r2SCAN meta-GGA gives ordered Ba0.5Sr0.5TiO3 (P4/mmm) a percent change in lattice parameter a per 1% change in volume of 0.33 and a percentage change in lattice constant c for a volume change of 1% of 0.34.
r2SCAN meta-GGA predicts that ScCu2Ga3 (Immm) has a ħω_p (intraband, unscreened) of 4.13 eV, a smallest principal Drude plasma energy ħω_p of 3.27 eV, a lowest plasmon energy ħω_pl of 14.54 eV, a plasmonic figure of merit −ε′/ε″ at 633 nm of 0.20, a solar absorptance of an opaque sample of 36 % and a VLT (10 nm film) of 16 %.
r2SCAN meta-GGA gives K2Na2SnO4 (C2/m) a volume per atom of 16 A^3/atom.
r2SCAN+rVV10 with HSE06 band edges predicts that the I_Te defect in ZnTe (F-43m) (in the growth that favours it most) has an E_f(q = +1, EF = E_VBM) of -0.42 eV and an E_f(q = 0, EF = E_VBM) of 1.89 eV.
PBEsol+DMFT predicts that ZrV3O6 (R-3) (on the lattice of ZrNb3O6) has a largest lasting magnetic moment of any d shell in the paramagnetic regime of 1.951 Bohr magnetons and a maximum instantaneous local moment of a d shell of 2.224 Bohr magnetons.
HSE06+D3(BJ) predicts that C8H6Cl4 (P-1) (remark: doubtful) has a direction-averaged hole mass mh (harmonic mean) of 4.824 m0.
r2SCAN meta-GGA predicts that Ni9Ga3BC2 (P-3m1) has a N(E) within ~0.4 eV of EF of 0.510 states/eV per atom.
r2SCAN meta-GGA gives Ba6PtAu2P (R3) a Ba 5d PDOS at EF (states/eV/Ba atom) of 0.95, a Pt 5d PDOS at EF (states/eV/Pt atom) of 0.071, an Au 5d PDOS at EF (states/eV/Au atom) of 0.025 and a P 3p PDOS at EF (states/eV/P atom) of 0.49.
r2SCAN meta-GGA gives Hf3Cu2Zn7 (R-3m) a net spin moment with SOC of 2.20 μB per formula unit.
r2SCAN+rVV10 predicts that P (Pmna) has an abs. cross section per particle volume (small sphere in water, 400–700 nm) of 4.3 μm²/μm³ and an abs. cross section per particle volume (small sphere in water, 700–1350 nm) of 1.1 μm²/μm³.
r2SCAN+rVV10 gives Cu2ZrS3 (P21/m) a b-axis hole mass mh,b of 0.43 m0, a hole effective mass mh* at 19° from the (001) normal of 7.8 m0 and a hole effective mass at 19 degrees from the crystallographic a direction of 27 m0.
revTPSS gives Sb2O3 (Pccn) (-2.25% uniaxial strain along [001]) a theoretical minimum direct band gap of 1.901 eV. As measured, unstrained Sb2O3 (orthorhombic, Pccn) has an optical gap of 3.3 eV.
r2SCAN+rVV10 predicts that K2Ca2BiSb (P4mm) has an electron DOS mass mde of 0.36 m0, an effective density of states for electrons at T = 300 K of 5.3e+18 cm^-3, an energy distance from the lowest conduction band to the next of 0.08 eV, an effective mass (holes) of 3.8 m0, a hole DOS effective mass of 8.5 m0 and an effective density of states at the valence band edge at 300 K of 6.2e+20 cm^-3.
r2SCAN meta-GGA predicts that Mg14ZrAl (Amm2) has an interband contribution to ε2 at 0.5 eV of 149, an interband contribution to ε2 at 0.75 eV of 93, an interband contribution to ε2 at 1 eV of 61, an interband contribution to ε2 at 1.25 eV of 51, an interband contribution to ε2 at 1.5 eV of 36 and an interband contribution to ε2 at 2 eV of 19.
r2SCAN+rVV10 with HSE06 band edges predicts that a film of NaCl(100) [Fm-3m] on Sr3As4(110) [Fdd2] has a hole barrier from NaCl into Sr3As4 of -4.03 eV and an electron barrier from Sr3As4 into NaCl of 1.53 eV.
r2SCAN meta-GGA gives MnNi2Pd9 (P4/mmm) a Mn 3d PDOS per atom integrated over occupied states of 5.4, a DOS-weighted average of E − EF over occupied Mn 3d states of -2.85 eV, a Ni 3d PDOS per atom integrated over occupied states of 8.7, a DOS-weighted average of E − EF over occupied Ni 3d states of -1.92 eV, a Pd 4d PDOS per atom integrated over occupied states of 9.3 and a DOS-weighted average of E − EF over occupied Pd 4d states of -2.84 eV.
r2SCAN+rVV10 gives KSr2PuCl8 (P2/m) a volume per atom of 32 A^3/atom.
r2SCAN with HSE06 band edges gives the H_i defect in K2UO4 (I4/mmm) a ZPL position for hole capture by a center of charge 0 of 2.45 eV, a reorganisation energy λ for hole capture by a centre of charge 0 of 0.84 eV, an average phonon energy for hole capture in charge state 0 of 85 meV, a HR factor S, lower limit (h⁺ capture, charge state 0) of 9.9, a classical activation energy for non-radiative capture of a hole by the defect with charge 0 of 0.77 eV and a peak emission energy Eem for hole capture at charge 0 (if radiative) of 1.61 eV.
HSE06 hybrid DFT predicts that the Fe_Zn defect in Bi6ZnO7(PO4)2 (C2) has a (2+/+) double donor level above the valence band of 0.07 eV, a (2+/+) double donor level below the conduction band of 3.99 eV, a (+/0) donor level above the valence band of 2.45 eV, a (+/0) donor level below the conduction band of 1.61 eV, a (0/-) acceptor level above the valence band of 3.76 eV and a (0/-) acceptor level below the conduction band of 0.30 eV.
r2SCAN meta-GGA predicts that Sc2Ir5Ge (Pbam) has an abs. cross section per particle volume (small sphere in water, 400–700 nm) of 8.2 μm²/μm³ and an abs. cross section per particle volume (small sphere in water, 700–1350 nm) of 4.1 μm²/μm³.
r2SCAN meta-GGA gives MoSn16Ge8Si7 (P-4) a mass per unit volume of 5.09 g cm⁻³, an energy relative to competing phases of 230 meV atom⁻¹ and an atomization energy per atom of 3.61 eV/atom.
r2SCAN+U shifted to the HSE06 gap predicts that orthorhombic BiFeO3 has a refractive index extrapolated to infinite wavelength of 2.59, an electronic dielectric constant of 6.68, a RI at 589 nm of 2.75, a long-wavelength refractive-index anisotropy of 0.036, a birefringence Δn at 589 nm of 0.040 and a νd of 11. Experimentally, BiFeO3 (R3c) has a refractive index of 3.22 (at 600 nm, 298 K, polycrystalline film, graded-index model, spectroscopic ellipsometry). Experimentally, BiFeO3 (R3c) has a size of the birefringence of 0.34 (at 550 nm, optically negative, 297 K, retardation measured on an oblique cut).
r2SCAN meta-GGA predicts that PdTi2S4 (Fd-3m) has an interband contribution to ε2 at 3 eV of 5.5 and an interband contribution to ε2 at 5 eV of 5.3.
r2SCAN meta-GGA predicts that CrSbF6 (R-3) (+4.5% shear strain between [1-100] and [0001]) (remark: doubtful: it relaxed to a cell whose proportions differ from the given one's by over 8%) has a lowest zone-center optical phonon frequency (negative if imaginary) of 109.4 cm^-1.